Measured properties

## Ba2PrCu3O7 (Pmmm, 13 atoms per cell, diffraction)
Experimental results
unit cell volume: 180.1 Å³

## AsH6NO4 (I-42d, 48 atoms per cell, diffraction)
Experimental results
unit cell volume: 457.7 Å³

## Rb2NiF6 (cubic, Fm-3m, Z = 4)
Experimental results
unit cell volume: 603.4 Å³

## C18H15BrF3NO (P1, Z = 1, 233 K, diffraction)
Experimental results
unit cell volume: 418.4 Å³

## HgCl (I4/mmm, 8 atoms per cell, diffraction)
Experimental results
unit cell volume: 218.8 Å³

## GaPO4 (α-quartz homeotype, P3121, 18 atoms per cell, single crystal, 298 K)
Experimental results
unit cell volume: 229.8 Å³

## Li5Tl2 (R-3m, hexagonal axes, Z = 3, diffraction)
Experimental results
unit cell volume: 392.9 Å³

## Pb (fcc, Fm-3m, 4 atoms per cell, 293 K, 99.999% Pb, X-ray diffraction)
Experimental results
unit cell volume: 121.3 Å³

## BaSrFe4O8 (P-31m, Z = 1, diffraction)
Experimental results
unit cell volume: 204.7 Å³

## NaC6O5NH8 (Ima2, Z = 4, 293 K, diffraction)
Experimental results
unit cell volume: 872 Å³

## CsCrAs2O7 (P21/c, Z = 4, 293 K, diffraction)
Experimental results
unit cell volume: 662.4 Å³

## Ti2SC (hexagonal 211 MAX phase, P63/mmc, Z = 2, ceramic)
Experimental results
unit cell volume: 99.67 Å³

## FeF3 (D0_12, R-3c, hexagonal axes, Z = 6)
Experimental results
unit cell volume: 312 Å³

## K4Br2O (I4/mmm, Z = 2, diffraction)
Experimental results
unit cell volume: 437.5 Å³

## VO (rock-salt, Fm-3m, Z = 4)
Experimental results
unit cell volume: 68.42 Å³

## KN3 (I4/mcm, Z = 4, X-ray diffraction)
Experimental results
unit cell volume: 265.1 Å³